Simulation summary

Task: estimate the PBE result for CoMnP [Pnma, orthorhombic].
Answer: anisotropy field in PBE 0.6 T, magnetic hardness κ in PBE 0.54, bound on the energy product in PBE 211 kJ/m³ and magnetisation μ0M in PBE 1.03 T

Task: estimate the HSE06 result for CdPbTl$_{2}$Se$_{4}$ [I222, orthorhombic].
Answer: calculated band gap 0.2 eV

Task: estimate the r2SCAN result for WHfC [P3m1, trigonal].
Answer: lowest optical phonon at the zone centre (negative if imaginary) 116.6 cm⁻¹

Task: estimate the r2SCAN result for LuGeF$_{7}$ [P2$_{1}$/c, monoclinic].
Answer: formation energy -3.4 eV per atom

Q: What does SevenNet-l3i5+D3(BJ) (machine-learned potential) give for a freestanding sheet of molybdenum diselenide (bilayer, one layer rotated by 180°, Se directly above Se)?
A: The binding energy of the two layers is 0.426 J/m².

Q: What does r2SCAN+U give for Fe$_{3}$Mn$_{2}$MgO$_{8}$ [Cm, monoclinic]?
A: The calculated least direct gap is 0.71 eV.

Q: What does WC give for the (001) face of zirconium titanate [P2/c, monoclinic] (t$_{film}$ = 10.2 Å)?
A: The calculated smallest direct gap is 2.315 eV.
Measurements on bulk ZrTiO4 (alloy, Pbcn) find a band gap of 3.65 eV (diffuse reflectance at room temperature).

Q: What does LDA give for wurtzite zinc sulfide (biaxial ε$_{∥}$ = +1.5%, (0001) plane)?
A: The lowest optical phonon at the zone centre (negative if imaginary) is 70.17 cm⁻¹.

Q: What does r2SCAN give for cobalt dioxide [I4/m, tetragonal]?
A: The density is 4.86 g/cm³, the energy above competing phases is 32 meV/atom and the cohesive energy is 4.56 eV/atom.

Task: estimate the r2SCAN+rVV10, for the best-conducting or the mean polarisation result for PbTlTe$_{2}$F$_{2}$ [P4mm, tetragonal] (remark: above a zero of ε1 at 2.99 eV that is too damped to count).
Answer: energy of the lowest plasmon for the best-conducting or the mean polarisation 11.35 eV

Q: What does r2SCAN+U give for VOHBr [I4$_{1}$md, tetragonal]?
A: The volume is 15 Å³ per atom.

Q: What does rev-vdW-DF2 give for graphite (carbon) [P6$_{3}$/mmc, hexagonal] (biaxial ε$_{∥}$ = +2.4%, (0001) plane)?
A: The shear modulus (Hill average) is 120.5 GPa, the Young's modulus (Hill average) is 275.1 GPa, the elastic constant C11 is 904.9 GPa, the elastic constant C12 is 101.9 GPa, the elastic constant C13 is -16.96 GPa and the elastic constant C33 is 40.52 GPa.
In the lab, unstrained C (P63/mmc) shows a C12 of 139 GPa (single crystal, 300 K). In the lab, unstrained C (graphite, P63/mmc) shows a shear modulus of 9.7 GPa (polycrystal, 298 K, isotropic graphite, extrapolated to zero porosity), a Young's modulus of 980 GPa (single crystal, whisker, tensile along its axis), a C11 of 1060 GPa (velocity of sound), a C13 of 15 GPa (single crystal, 293 K) and a C33 of 37.1 GPa (highly oriented pyrolytic graphite).